DFT results

Calculations on ZrTiC (No. 12) with r²SCAN+DMFT at 600 K with a fixed double counting yield a relative DMFT spectral weight of the magnetic ions at the poorer gap edge (taken as 0 for no gap or a gap set by a wide band) of 0.00 %.
With HSE03, we obtain for Al7InAs8 (P-3m1) a computed band gap of 0.00 eV.
Calculations on Li₂IrGa (No. 216) with HSE06 + SOC yield an intrinsic thermopower at 300 K of -3 uV/K, an intrinsic thermopower at 600 K of -7 uV/K and an intrinsic thermopower at 900 K of -10 uV/K.
With r²SCAN, we obtain for CoRhZnSn (No. 216) a size of the spin moment per cobalt atom with spin-orbit interaction included of 1.38 Bohr magnetons.
With r²SCAN, we obtain for La₂IrGe₃ (No. 69) a Bader volume averaged over La sites of 22.2 Å³, a Bader volume averaged over Ir sites of 26.8 Å³ and a Bader volume averaged over Ge sites of 22.3 Å³.
With r²SCAN+U, we obtain for KV(HPO₄)(PO₄) (No. 7) (remark: the magnetic order is undecided) a maximum local magnetic moment of 0.78 Bohr magnetons, a saturation magnetisation μ_0M_s of 0.07 T and an energetic preference for ferromagnetism over the lowest-lying alternative ordering of 0.0 meV per magnetic atom.
Calculations on CaRu₆P₄ (No. 187) with r²SCAN yield a bulk modulus of 236 GPa.
With r²SCAN+rVV10 with HSE06 band edges, we obtain for an orthorhombic Si₂N₂O (110)/hexagonal SrIn₂P₂ (0001) heterostructure a valence band offset ΔEv (positive if lower in SrIn₂P₂) of -2.38 eV and a conduction band offset ΔEc (positive if lower in SrIn₂P₂) of 3.27 eV.
With LDA, we obtain for Pt₅PdGe₂Si (No. 38) an average volume per atom of 14.7 Å³/atom.
Calculations on HfNb₃CN₂ (No. 44) with r²SCAN+SOC yield a DOS within ~0.2 eV of EF of 0.421 states/eV per atom.
Calculations on SrCoO₂ (No. 29) with r²SCAN yield a bulk modulus of 89 GPa.
Calculations on ordered Hg₀.₂₅Zn₀.₇₅S (No. 8) (1.5 GPa) with r²SCAN+D3(BJ)-ATM yield an average volume per atom of 20.4 Å³/atom.
With rVV10, we obtain for topaz-OH (Al₂SiO₄(OH)₂) (No. 62) a C33 of 266 GPa, a C44 of 103 GPa and a C66 of 92.4 GPa.
With v2-sregTM, we obtain for Fr₃As(0001) surface (No. 194) (t_film = 17.0 Å) (remark: doubtful) a WF of 1.76 eV.
Calculations on ScHfPdCu (No. 216) with r²SCAN yield a bare Drude plasma energy of 4.42 eV, a lowest plasmon frequency of 12.78 eV, a −ε′/ε″ (633 nm) of 0.64, a fraction of incident sunlight absorbed by an opaque specimen of 40 %, a daylight transmission at 10 nm thickness of 54 % and a mean imaginary dielectric constant ε₂ due to interband transitions at wavelengths of 800 to 2500 nm of 30.
With r²SCAN+rVV10, we obtain for Rb₂MgTiS₄ (No. 82) a mean atoms-in-molecules (AIM) charge on Rb of 0.83 e, a mean atoms-in-molecules (AIM) charge on Mg of 1.67 e, a mean atoms-in-molecules (AIM) charge on Ti of 1.83 e and a mean atoms-in-molecules (AIM) charge on S of -1.29 e.
With r²SCAN+U, we obtain for Fe7(BP4O16)(PO4)4 (P1) (remark: the magnetic order is undecided) a maximum local magnetic moment of 3.87 Bohr magnetons, a saturation magnetisation μ_0M_s of 0.08 T and an energetic preference for ferromagnetism over the lowest-lying alternative ordering of -14 meV per magnetic atom.
Calculations on La₂(CN₂)NCl (No. 65) (absolute temperature 600 K) with r²SCAN yield a frequency at 50% cumulative lattice thermal conductivity of 65 cm⁻¹ and a frequency at 90% cumulative lattice thermal conductivity of 253 cm⁻¹.
With r²SCAN+rVV10, we obtain for K₅SnBi₃ (No. 14) an average volume per atom of 39.7 Å³/atom. Experiment gives it a volume of 40.47 Å³/atom (diffraction).
With r²SCAN+rVV10, we obtain for H5BNCl (Cmc21) a CBM effective mass of 1.10 m_0.
With the Bethe-Salpeter equation (on r²SCAN's bands, from G0W0's gap), we obtain for SrSiF₆ (strontium fluorosilicate) (No. 166) a computed energy of the lowest optically active exciton (with Eg from G0W0) of 12.13 eV.
Calculations on Na₃MgHP₂O₈(101) surface (No. 2) (terminated by a half-occupied layer of NaH over NaO) with r²SCAN yield an outward shift δz of outer H atoms with respect to mid-slab of -0.81 Å and an outward shift δz of outer Na atoms with respect to mid-slab of -0.60 Å.
Calculations on Nb₄VMo₅ (No. 123) with r²SCAN (remark: metallic, and in good metals electrons carry most of the heat) yield a Pugh's ductility index (B/G) of 3.23, a compressional wave velocity of 5.91 km/s, a transverse sound velocity of 2.76 km/s, a Debye velocity of 3.11 km/s, a Debye temperature TD of 366 K and a glass limit of κ_lat of 0.99 W/m-K.
With r²SCAN, we obtain for L10 TiGa (P4/mmm) a reflectivity (450 nm) of 46 %, a reflectivity (550 nm) of 47 %, a reflectivity (633 nm) of 49 % and a reflectivity (650 nm) of 49 %.